Simulation summary

According to r2SCAN+rVV10, Ba2(C2HO4)2(C2O4)·2H2O in P21/c has a per-atom electron population of the occupied Ba(5p) states of 6.0, an occupied Ba 5p band centre relative to the VBM of -10.15 eV, a per-atom electron population of the occupied H(1s) states of 0.4, an occupied H 1s band centre relative to the VBM of -7.23 eV, a per-atom electron population of the occupied C(2p) states of 1.8 and an occupied C 2p band centre relative to the VBM of -6.22 eV. At the r2SCAN with HSE06 band edges level, Ba-site La in rhombohedral Ba2MgC6O6N6 in R-3, #148 (remark: further charges may be stable) shows an unpaired electron count at charge +1 of 0.00 and an unpaired electron count at charge 0 of 1. According to DFT-r2SCAN, the (010) surface plane of orthorhombic zirconium lead carbide (Zr3PbC) in Cmcm, #63 has an oxygen adsorption energy calculated with the r²SCAN functional of -2.779 eV. At the DFT-r2SCAN level, hexagonal Mg3(BO3)F3 in P63/m, #176 (T = 600 K) shows a phonon thermal conductivity in the a direction inside one 100 nm grain of 3.6 W/m-K, an intragranular κ_lat along the b axis (grain size 100 nm) of 3.6 W/m-K and a c-axis lattice thermal conductivity of a single 100 nm grain of 8.9 W/m-K. At the r2SCAN+rVV10 level, C22H40N14S4 in P-1 shows a ⟨q_Bader⟩(C) of 0.47 e, a ⟨q_Bader⟩(H) of 0.22 e, a ⟨q_Bader⟩(N) of -1.31 e and a ⟨q_Bader⟩(S) of -0.22 e. At the r2SCAN+rVV10 level, PbOsCl6 in C2/c shows a hull distance of 0.0 meV/atom, a cohesive energy of the solid of 3.42 eV atom⁻¹, a density of 5.13 g cm⁻³ and a ΔH_f (incl. SOC) of -0.945 eV atom⁻¹. According to r2SCAN+rVV10, Y3Te2Se in I4/mmm has a luminous transmittance T_lum for a 10 nm thin film of 69 %, a hyperbolic window width of 0.30 eV and an avg. Im ε_inter for λ from 800 to 2500 nm of 15. At the an estimate of Ce³⁺'s light (PBEsol ΔSCF and a learned potential's force constants, scaled to measurement) level, triclinic CaLa5Si12ON21 in P1, #1 (site: La1) shows an est. Ce(III) 5d-to-4f transition energy in emission of 2.37 eV. According to r2SCAN+rVV10 with HSE06 band edges, monoclinic Cu2SiS3(010) deposited on rhombohedral SrZrN2(10-14) has a valence band offset E_v(Cu2SiS3) − E_v(SrZrN2) of -0.35 eV and a conduction band offset E_c(Cu2SiS3) − E_c(SrZrN2) of 1.01 eV. According to r2SCAN+rVV10 with HSE06 band edges, P63/mmc BN(0001) on Fm-3m GeTe(100) has a valence band offset E_v(BN) − E_v(GeTe) of -2.46 eV and a conduction band offset E_c(BN) − E_c(GeTe) of 2.78 eV. According to DFT-PBEsol, the (10-11) surface of LaYO3 in P6/mmm (16.2 Å film) has a surface formation energy of 0.8 J/m^2. According to SG4, PdAu2 in C2/m has a DOS near E_F (about ±0.2 eV) of 0.386 states/eV per atom. At the DFT-HSE06 level, MnCu5 in Cmmm shows a volume per atom of 13 Å³ per atom. According to DFT-PBE, Ag2Nb(S2)(P2S6) in Pnma has a computed bandgap energy of 1.6 eV. At the r2SCAN+U+rVV10 shifted to the HSE06 gap level, trigonal francium sodium manganese chloride (Fr3NaMn2Cl8) in P-3m1, #164 shows a n_⊥c (λ = 589 nm) of 1.67 and a n (E ∥ c, λ = 589 nm) of 1.70. According to DFT-r2SCAN, Ti5AuAl2 in I4/mmm has a magnetic moment per atom of 0.0 μB/atom. According to r2SCAN shifted to the HSE06 gap, K2CrF8 in C2/m has an index of refraction along b at a wavelength of 589 nm of 1.55. According to r2SCAN+rVV10, tetragonal K2MgGeSe4 in I-42m, #121 has a bulk modulus K of 27 GPa. According to DFT-r2SCAN, monoclinic strontium chromium nitride (Sr5Cr2N6) in C2/c, #15 (T = 300 K) has a 50% thermal conductivity accumulation frequency at 100 nm grain size of 71 cm⁻¹ and a 90% thermal conductivity accumulation frequency at 100 nm grain size of 202 cm⁻¹. At the DFT-PBEsol level, Ta7Ag6 in R-3m shows a volume per atom of 17 Å³ per atom. At the DFT-r2SCAN level, the (110) surface of Sc2WO6 in P42/mnm (ending in O over 2 O) shows an outward relaxation of surface O atoms relative to the slab center of 0.09 Å. According to r2SCAN shifted to the HSE06 gap, rhombohedral lithium strontium ruthenium oxide (LiSr3RuO6) in R-3c, #167 has a n_⊥c (λ = 589 nm) of 2.21 and a n (E ∥ c, λ = 589 nm) of 2.28. According to DFT-r2SCAN, Zr2Ti2SnSb in I4mm has a lowest zone-centre optic mode frequency (negative when imaginary) of 90.78 cm⁻¹. At the r2SCAN+rVV10 level, tetragonal Cs2TeBr4Cl2 in I4/mmm, #139 shows a hull distance of 4 meV/atom, a cohesive energy of the solid of 2.77 eV atom⁻¹, a density of 4.23 g cm⁻³ and a ΔH_f (incl. SOC) of -1.363 eV atom⁻¹.